Computed values

r2SCAN run on ordered W0.1875Mo0.8125 [Amm2] finished: unscreened Drude plasma energy = 7.41 eV, lowest plasmon energy = 11.03 eV, solar absorptance at zero transmittance = 34 %, daylight transmittance of a 10 nm film = 14 %, width of the hyperbolic frequency range = 0.00 eV, mean imaginary part of the interband dielectric function from 800 to 2500 nm = 20
HSE06 run on YF3 [Pnma], Ni migration by the interstitial mechanism, orthorhombic, charge +2, unpaired electrons: 2 finished: migration energy barrier along the [0 1 0] direction = 1.85 eV
TASK run on Ba2GdInSe5 [Cmc21], structure relaxed with r2SCAN+rVV10 finished: calculated band-gap energy = 2.19 eV; vs observed: band gap = 2.24 eV (diffuse reflectance)
r2SCAN run on Sc2Ni [Fd-3m] finished: N(EF) = 0.83 per eV per atom